## CaCO3 (calcite, R-3c, hexagonal axes, 30 atoms per cell, X-ray powder diffraction)
Experimental results
unit-cell volume: 368.2 Å³, or 12.27 Å³ per atom

## EuAuBi (P63mc, 6 atoms per cell)
Experimental results
unit-cell volume: 165.4 Å³, or 27.57 Å³ per atom